Simulation summary

We ran r2SCAN+rVV10 on CrRh2 [Cmcm] and found that its volume is 12.8 Å³ per atom.

We ran r2SCAN on tetragonal ZrAu₂ [I4/mmm] and found that its volume is 18.8 Å³ per atom.

We ran r2SCAN+rVV10 on orthorhombic Ba₂In₂Se₅ [Pbca] and found that its volume is 30.7 Å³ per atom. Experimentally, Ba2In2Se5 (Pbca) has a volume of 30.57 Å³/atom (diffraction).

When vonsenite (Fe₃O₂(BO₃)) is calculated with r2SCAN+U, the volume is 10.0 Å³ per atom. Experiment gives Fe3O2(BO3) (Pbam) a volume of 10.14 Å³/atom (diffraction).

When hexagonal Nd₃Ga₃Ge₂O₁₀S₃ [P6̄2c] is calculated with PBEsol, the volume is 15.2 Å³ per atom.

We ran r2SCAN on TmTiO3Cl [C2/m] and found that its volume is 14.5 Å³ per atom.

When monoclinic Ba₂LaNbO₆ [P2₁/c] is calculated with r2SCAN, the volume is 16.2 Å³ per atom. Measurements on Ba2LaNbO6 (C2/m) find a volume of 16.10 Å³/atom (diffraction).

We ran r2SCAN+rVV10 on orthorhombic Al₂HfSe₅ [Pnma] and found that its volume is 25.8 Å³ per atom.

When rhombohedral CaCeAs₂ [R3̄m] is calculated with r2SCAN+rVV10, the volume is 26.3 Å³ per atom.

We ran r2SCAN on tetragonal Ni₇Sn₂GeAs₂ [I4/mmm] and found that its volume is 15.1 Å³ per atom.

When hexagonal Ta₂TiN₃ [P6₃/mmc] is calculated with HSE06, the volume is 10.3 Å³ per atom.

When orthorhombic Rb₂PtCd [Cmcm] is calculated with r2SCAN, the volume is 33.9 Å³ per atom.

When cubic CuPF₆ [Fm3̄m] is calculated with PBEsol, the volume is 14.0 Å³ per atom.

When rhombohedral LaMoN₂ [R3̄m] is calculated with r2SCAN, the volume is 13.0 Å³ per atom.

When Mn2AuI8 [C2/m] is calculated with r2SCAN+U+rVV10, the volume is 38.7 Å³ per atom.

When Y2Sc4C3S3 [C2/c] is calculated with r2SCAN, the volume is 16.7 Å³ per atom.

When triclinic Pd₁₃Ge₂ [P1̄] is calculated with r2SCAN, the volume is 14.9 Å³ per atom.

When Sc5Sn3 [I4/mcm] is calculated with r2SCAN, the volume is 23.3 Å³ per atom. Experiment gives Sc5Sn3 (P63/mcm) a volume of 22.85 Å³/atom (diffraction).

We ran r2SCAN+U on cubic Cu₃Fe₄AmO₁₂ [Im3̄] and found that its volume is 10.1 Å³ per atom.

We ran r2SCAN on orthorhombic Ni₂GaGe₃ [C222₁] and found that its volume is 14.5 Å³ per atom.

When trigonal Pd₂GaAl₂ [P3̄m1] is calculated with r2SCAN, the volume is 16.0 Å³ per atom.

We ran PBEsol on Hf3Cu2Zn [P4/mmm] and found that its volume is 16.7 Å³ per atom.

We ran r2SCAN+rVV10 on monoclinic Sr₃Ca₂YTe₆ [C2/m] and found that its volume is 33.6 Å³ per atom.

When ZnIn3AsSe4 [P1] (P1 order with 39% unlike pairs) is calculated with PET-OMAD-S (machine-learned potential), the volume is 27.1 Å³ per atom.

We ran PET-OMAD-S+D3(BJ) (machine-learned potential) on AgZnAlTe3 [P1] and found that its volume is 28.3 Å³ per atom.

When Cu4MgO3 [Pm] is calculated with r2SCAN, the volume is 10.6 Å³ per atom.

When AuIn7Ga24P32 [P-42m] is calculated with r2SCANh, the volume is 21.3 Å³ per atom.

We ran r2SCAN+rVV10 on η-carbide-type Zr₃Zn₃O and found that its volume is 15.6 Å³ per atom.

We ran HSE06 on Hf2Cu2GeSiSb2 [P-4m2] and found that its volume is 18.3 Å³ per atom.

We ran HSE06 on tetragonal Ti₃MoRu₃Co [P4mm] (under biaxial strain of +2% in the (100) plane) (remark: doubtful) and found that its volume is 14.5 Å³ per atom.

We ran HSE06 on CuAl2-type Cr₂B (under 3 GPa pressure) and found that its volume is 9.0 Å³ per atom. When Cr2B (I4/mcm) at ambient pressure is measured, the volume is 9.67 Å³/atom (diffraction).

We ran r2SCAN on trigonal HfZrBiP [P3̄m1] and found that its volume is 21.6 Å³ per atom.